Simulation summary

According to r2SCAN+rVV10, Ba2ZnAs2 (Cmc21) (at 300 K) has a frequency ω at which the normalized cumulative κL reaches 50% of 36 1/cm and a frequency ω at which the normalized cumulative κL reaches 90% of 104 1/cm.
According to r2SCAN meta-GGA, Sr₂PdLiAs₂ (Pmma, #51) has an average DOS within approximately ±0.4 eV of the Fermi level of 0.289 states/eV per atom.
At the r2SCAN meta-GGA level, ScTiAu4Al2 (P4/mmm) shows an elastic shear modulus of 31.5 GPa, a Young's modulus of 87.9 GPa, a Poisson's coefficient ν of 0.40, a D_calc of 11.4 g/cm³, a modulus of hydrostatic compression of 142 GPa and a universal elastic anisotropy (AU) of 3.5.
According to r2SCAN meta-GGA, Li₃ZnNb₄O₁₂ (P1, #1) has a N(EF) of 0.27 per eV per atom.
At the r2SCAN+rVV10 level, C₁₂H₈N₄S₄Zn (C2/c, #15) shows a band-gap shift per unit pressure of -91.1 meV/GPa, a calculated band gap volume deformation potential of 0.84 eV and a modulus of hydrostatic compression of 9.2 GPa.
At the SevenNet-l3i5 (machine-learned potential) level, NaGaSi (P63/mmc) shows a lowest optical-branch frequency at the BZ center (negative for an imaginary mode) of 33.98 1/cm.
At the r2SCAN+rVV10 level, H₁₄SiC₄N₂F₆ (P-1, #2) shows a hull distance of 48 meV atom⁻¹, an E_coh of 4.22 eV/atom and a D_calc of 1.81 g/cm³.
According to r2SCAN meta-GGA, Ag₃Al₂GaO₆ (C2/m, #12) has a conduction-band effective mass of 0.46 m0.
According to r2SCAN meta-GGA, Pd8GaTe2 (Immm) has an average interband dielectric loss factor ε″ over the 800–2500 nm band of 38.
According to r2SCAN meta-GGA, V₂MnCo₉ (P4/mmm, #123) has a σ_abs/V for a small spherical nanoparticle in water at λ = 400–700 nm of 9.8 μm²/μm³ and a σ_abs/V for a small spherical nanoparticle in water at λ = 700–1350 nm of 3.1 μm²/μm³.
At the r2SCAN meta-GGA level, NdS₂ (P2₁/c, #14) shows an energy spacing of the two uppermost valence bands of 0.00 eV.
According to r2SCAN meta-GGA, Ti₆SnBi₂ (P-62m, #189) has a K0 of 109 GPa.
According to r2SCAN+rVV10, C14H32Br6P2Se (P-1) has an electron occupation of the 2p subshell per carbon atom of 3.3, an electron occupation of the 1s subshell per hydrogen atom of 0.6, a DOS-weighted average of E − E_VBM over occupied H 1s states of -5.79 eV, an electron occupation of the 3p subshell per phosphorus atom of 2.6, an electron occupation of the 4p subshell per selenium atom of 3.8 and a DOS-weighted average of E − E_VBM over occupied Se 4p states of -2.71 eV.
At the r2SCAN meta-GGA level, cubic perovskite RbMgF₃ (at T = 600 K) shows a phonon thermal conductivity of 2.9 W/(m·K), a monoisotopic lattice thermal conductivity of 3.0 W/(m·K), a phonon thermal conductivity for a grain size of 100 nm of 2.6 W/(m·K), a lattice heat diffusivity of 0.98 mm²/s, a CV of 2.99 MJ/(m³ K) and an anharmonic phonon linewidth as a percentage of phonon frequency (weighted by heat capacity) of 5.6.
According to r2SCAN meta-GGA, YCo2Zn3 (Imma) has a partial DOS of Y 4d states at EF per eV and Y atom of 0.67, a partial DOS of Co 3d states at EF per eV and Co atom of 0.53 and a partial DOS of Zn 3d states at EF per eV and Zn atom of 0.012.
According to r2SCAN meta-GGA, FePd₆In (P4/mmm, #123) (remark: metallic, and in good metals electrons carry most of the heat) has a ratio of bulk modulus to shear modulus of 3.29, a vl of 4.66 km/s, a shear-wave speed cs of 2.17 km/s, an average acoustic velocity of 2.44 km/s, a T_Debye of 294 K and an amorphous limit of the lattice thermal conductivity of 0.82 W/(m·K).
According to r2SCAN+rVV10, ZnIn4P4S (R3m) has an elastic shear modulus of 33 GPa and a Young's modulus of 85 GPa.
At the r2SCAN meta-GGA level, Y₅Pd₂Ga (I4/mcm, #140) shows an electron occupation of the 4d subshell per yttrium atom of 1.9, a centre of gravity of the occupied Y 4d states with respect to the Fermi energy of -1.72 eV, an electron occupation of the 4d subshell per palladium atom of 9.3, a centre of gravity of the occupied Pd 4d states with respect to the Fermi energy of -3.64 eV, an electron occupation of the 4s subshell per gallium atom of 1.2 and a centre of gravity of the occupied Ga 4s states with respect to the Fermi energy of -6.12 eV.
At the HSE06+D3(BJ) level, In2S3 (C2/m) shows a volume per atom of 26.0 Å^3/atom. Experimentally, In2S3 (R-3c) has a volume of 21.83 Å³/atom (diffraction).
At the r2SCAN meta-GGA level, ordered Ba₀.₅Sr₀.₅F₂ (P4/mmm, #123) shows an rms atomic displacement of barium per Cartesian direction at 0 K of 0.036 Å, an rms atomic displacement of strontium per Cartesian direction at 0 K of 0.040 Å and an rms atomic displacement of fluorine per Cartesian direction at 0 K of 0.065 Å.
According to r2SCAN+U, MnO(SeO₄) (C2/c, #15) (at T = 600 K) has a phonon frequency below which 50% of the heat is carried for a grain size of 100 nm of 92 1/cm and a phonon frequency below which 90% of the heat is carried for a grain size of 100 nm of 587 1/cm.
At the r2SCAN meta-GGA level, YSc2Cu3 (P4/mmm) shows an elastic shear modulus of 40.6 GPa, a Young's modulus of 106 GPa, a Poisson's coefficient ν of 0.30, a D_calc of 5.64 g/cm³, a modulus of hydrostatic compression of 88.0 GPa and a universal elastic anisotropy (AU) of 0.05.
At the r2SCAN+rVV10 level, Bi2Sn2S5 (P-3m1) shows a calculated energy gap of 0.51 eV.
At the HSE06 hybrid DFT level, RbFeBr₃ (C2/c, #15) shows a calculated energy gap of 3.79 eV.
At the PET-OMAD-S (machine-learned potential) level, K2TeS3 (Cc) shows a volume per atom of 29.9 Å^3/atom. In experiments on K2TeS3 (P21/c), the volume is 31.75 Å³/atom (293 K, diffraction).
According to HSE06 hybrid DFT, CuMgGe₂O₆ (C2/c, #15) has a maximum absolute local magnetic moment on Cu (atomic-sphere integration) of 0.79 μ_B.
At the r2SCAN meta-GGA level, Hf2TiNi4As4 (Pm) shows an unscreened plasma frequency of 0.92 eV, a root-mean-square Fermi velocity of 1.97 ×10⁵ m/s, a resistivity–mean free path product (ρλ) of 124 ×10⁻¹⁶ Ω m², a plasma frequency along the direction where it is lowest of 0.60 eV, an ωp,max of 1.19 eV and an electrical resistivity times electron mean free path (ρ·λ) for transport along the best axis of 76.1 ×10⁻¹⁶ Ω m².
At the GGA-PBEsol level, BaCa6 (R-3) shows an average DOS within approximately ±0.2 eV of the Fermi level of 1.423 states/eV per atom.
According to r2SCAN meta-GGA, BiMg₂AlMo₆O₂₄ (Pc, #7) has a D_calc of 3.69 g/cm³, an energy above the convex hull of competing phases of 41 meV atom⁻¹ and an E_coh of 5.45 eV/atom.
According to r2SCAN meta-GGA, Ca₄Ga₂N (I4₁/amd, #141) has a position of the reflectivity dip of 450 nm and a R at the reflectance dip of 44 %.
According to r2SCAN+U, Zn₂MnV₃O₈ (C2/m, #12) has a m(Mn) of 3.44 μ_B.
At the r2SCAN+U level, Fr2CoF5 (Pmmm) shows a hull distance of 0.0 meV atom⁻¹, a D_calc of 5.46 g/cm³ and a heat of formation with spin-orbit effects included of -2.627 eV/atom.